[HISS] InGaSe2 (Pmm2), sheet, 2 layers: calculated smallest direct gap = 2.423 eV
[HSE06] monoclinic Bi2 Ga2 Sb2 Te9 (C2/m), isolated sheet, 1L: calculated smallest direct gap = 0.797 eV
[DD-PBE0] triclinic C20H17N3O3 (P1), P = 1 GPa: calculated smallest direct gap = 5.298 eV
[HSE06] orthorhombic Al1 N7 Sc6 (Immm), (001) plane strained biaxially by +0.8%: calculated smallest direct gap = 1.489 eV, elastic strain energy = 2.227 meV atom⁻¹, mean in-plane stress σ∥ (positive = tensile) = 4.043 GPa
[TASK] LiH2N (Cm): calculated smallest direct gap = 5.093 eV
[DD-r²SCANH] triclinic C2 N2 Se2 Sn1 (P-1): calculated smallest direct gap = 3.380 eV
[LDA (VWN)] hexagonal Ba1 O3 Pd1 (P63mc): calculated smallest direct gap = 1.625 eV
[HISS] orthorhombic Cd1 Pb2 Te3 (Immm), (001) surface plane, 13.2 Å thin film: calculated smallest direct gap = 1.274 eV
[GW (G0W0@HSE06)] Cd3S2Se (Imm2): calculated smallest direct gap = 2.191 eV
[HSE06+D3(BJ)] C10H2F4O2S (P-1), at 4 GPa: calculated smallest direct gap = 4.364 eV
[TASK] Cd5HgSTe5 (Pmm2): calculated smallest direct gap = 1.325 eV
[LC-ωPBE] delafossite AgAlO2 (R-3m), (10-10) plane strained biaxially by +1.5%: calculated smallest direct gap = 9.093 eV
[HSE06] rhombohedral O1 Si1 Y1 (R-3m): calculated smallest direct gap = 1.542 eV
[r2SCAN] Rb2SrCaAsP (Pm), +3% uniaxial strain along [100], other dimensions held: calculated smallest direct gap = 1.631 eV
[PBEsol] orthorhombic Bi1 Cu1 Rb2 (Cmcm): calculated smallest direct gap = 0.740 eV
[r2SCAN] M'-type YTaO4, (100) plane strained biaxially by -2%: calculated smallest direct gap = 4.975 eV; vs experiment: unstrained YTaO4 (C2/c): band gap = 5.0 eV (transmittance)
[TASK] GaAl2AsSb2 (I-4m2), (100) surface, 8.5 Å film: calculated smallest direct gap = 1.664 eV
[LDA] triclinic Cs2 Hg3 S8 Zr2 (P-1): calculated smallest direct gap = 1.951 eV
[HSE06] tetragonal ordered AlP0.8As0.2 (I-4m2): calculated smallest direct gap = 2.352 eV
[vdW-DF3-opt2] orthorhombic Al3 As1 N1 P1 (Imm2): calculated smallest direct gap = 0.438 eV
[GFN1-xTB (tight binding)] tetragonal Ge2 Si1 (I41/amd): calculated smallest direct gap = 0.369 eV
[HSE06] tetragonal Ag1 Cd2 Se4 Tl1 (I-42m): calculated smallest direct gap = 0.681 eV
[TPSSh] tetragonal Br5 Cl1 Cs2 Ti1 (I4mm): calculated smallest direct gap = 2.499 eV
[vdW-DF-cx] CaMg3H4N4 (P2): calculated smallest direct gap = 2.154 eV
[HSE06] W2O2I7Br (P1): calculated smallest direct gap = 0.295 eV
[PBEsol] Na3ClBr2 (P-3m1): calculated smallest direct gap = 4.120 eV